Calculated properties

[r2SCAN+SOC] RuIrCuAl (space group P4mm), Pd substituting for Cu, 1 in 8: electronic density of states near the Fermi level (within about 0.4 eV) = 0.679 states/eV per atom
[GGA-PBEsol] CrPd5P (space group P4/mmm): electronic density of states near the Fermi level (within about 0.4 eV) = 0.703 states/eV per atom, spin polarization near E_F = 72.10 %, highest spin magnetic moment among all atomic sites = 3.125 μ_B
[HSE06] Pd4Pt4Si3Ge (space group I4mm): electronic density of states near the Fermi level (within about 0.4 eV) = 0.162 states/eV per atom, enthalpy of mixing ΔH_mix from the P4/nmm end members PdPtGe and PdPtSi = 2.538 meV/atom
[SCAN] HfMo2TiO8 (space group P2/m): electronic density of states near the Fermi level (within about 0.4 eV) = 0.296 states/eV per atom, spin polarization near E_F = 99.41 %, highest spin magnetic moment among all atomic sites = 1.722 μ_B
[LDA] tetragonal V₂MgO₄ (space group I4₁/amd) (remark: not the ground state): electronic density of states near the Fermi level (within about 0.4 eV) = 0.695 states/eV per atom, spin polarization near E_F = 69.81 %, highest spin magnetic moment among all atomic sites = 1.675 μ_B [expt.: ordered moment = 0.7 μB (for V, neutron diffraction)]
[GGA-PBEsol] tetragonal Ti₂CoSi₂ (space group P4/mbm): electronic density of states near the Fermi level (within about 0.4 eV) = 0.531 states/eV per atom
[r²SCAN] MnCo2Al3 (space group Cmmm) (remark: not the ground state): electronic density of states near the Fermi level (within about 0.4 eV) = 0.422 states/eV per atom, highest Gamma-point phonon wavenumber of the calculated cell = 414.7 1/cm, highest spin magnetic moment among all atomic sites = 3.230 μ_B
[HSE06] triclinic ScZn₂Mg₁₀ (space group P1), two solute atoms near each other: electronic density of states near the Fermi level (within about 0.4 eV) = 0.331 states/eV per atom
[r²SCAN] orthorhombic GaAl₃Mo₄Zr₄ (space group Amm2), ε_biax = -2.4% in the (001) plane: electronic density of states near the Fermi level (within about 0.4 eV) = 0.502 states/eV per atom, mean biaxial stress (tension positive) = -7.301 GPa
[LDA] trigonal InHf₂Ba₃O₉ (space group P3̄m1), Sr substituting for Ba (site 1 of 2), 1 of 6 replaced: electronic density of states near the Fermi level (within about 0.4 eV) = 0.719 states/eV per atom
[r²SCAN] orthorhombic tritungsten carbide (space group Pnma), using the Cr₃C cell parameters: electronic density of states near the Fermi level (within about 0.4 eV) = 0.365 states/eV per atom, modulus of rigidity (Hill average) = 347.0 GPa, Young's modulus E in the Hill approximation = 935.7 GPa, Poisson's ratio ν_H in the Hill approximation = 0.348, longitudinal wave velocity of the polycrystalline aggregate = 7.805 km/s, shear sound speed (polycrystalline) = 3.764 km/s
[HSE06] tetragonal GaZnAu₂La (space group I4̄m2), Ni substituting for Au, 1 of 10 replaced: electronic density of states near the Fermi level (within about 0.4 eV) = 0.513 states/eV per atom
[r²SCAN] monoclinic Zr₆C₃O₂ (space group C2/m), neutral Zr vacancy (site 2 of 2), 33-site supercell: electronic density of states near the Fermi level (within about 0.4 eV) = 0.279 states/eV per atom
[GGA-PBEsol] trigonal AlAgZr (space group P31m), neutral Zr on the Al site, 27-site supercell: electronic density of states near the Fermi level (within about 0.4 eV) = 0.742 states/eV per atom
[HSE06] monoclinic Sn₂Pt₇Ba₃ (space group C2/m), neutral Pt vacancy (6-fold site), 36-site supercell: electronic density of states near the Fermi level (within about 0.4 eV) = 0.338 states/eV per atom
[r²SCAN] tetragonal Ag₂YMg (space group P4/mmm): electronic density of states near the Fermi level (within about 0.4 eV) = 0.546 states/eV per atom, highest Gamma-point phonon wavenumber of the calculated cell = 213.1 1/cm
[r2SCAN+rVV10] trigonal CoFe₂Sr₃O₉ (space group P3̄m1), La substituting for Sr (site 1 of 2), 1 of 9 replaced: electronic density of states near the Fermi level (within about 0.4 eV) = 0.220 states/eV per atom, spin polarization near E_F = -24.67 %, net μ_spin per cell = 28.67 μ_B, highest spin magnetic moment among all atomic sites = 3.115 μ_B
[r²SCAN] Hf2MoPtSi2 (space group Pmn21), V substituting for Hf (9-fold site), 1 in 8: electronic density of states near the Fermi level (within about 0.4 eV) = 0.495 states/eV per atom
[LDA] tetragonal AlCoSi (space group P4/nmm): electronic density of states near the Fermi level (within about 0.4 eV) = 0.520 states/eV per atom
[HSE06] orthorhombic Fe₅Ge₂ (space group Ibam), ε_biax = +1% in the (001) plane: electronic density of states near the Fermi level (within about 0.4 eV) = 0.362 states/eV per atom, spin polarization near E_F = -31.66 %, highest spin magnetic moment among all atomic sites = 2.942 μ_B
[optB88-vdW] tetragonal RhCaSi (space group P4/nmm): electronic density of states near the Fermi level (within about 0.4 eV) = 0.538 states/eV per atom
[HSE06] Ta4CoNi (space group F222): electronic density of states near the Fermi level (within about 0.4 eV) = 0.628 states/eV per atom
[GGA-PBEsol] SrTa7O9 (space group P4/mmm): electronic density of states near the Fermi level (within about 0.4 eV) = 0.222 states/eV per atom, modulus of rigidity (Hill average) = 138.4 GPa, Young's modulus E in the Hill approximation = 347.2 GPa, stiffness matrix element C11 = 545.0 GPa, stiffness matrix element C12 = 101.5 GPa, stiffness matrix element C13 = 108.8 GPa
[rSCAN] covellite cupric sulfide (space group P6₃/mmc): electronic density of states near the Fermi level (within about 0.4 eV) = 0.318 states/eV per atom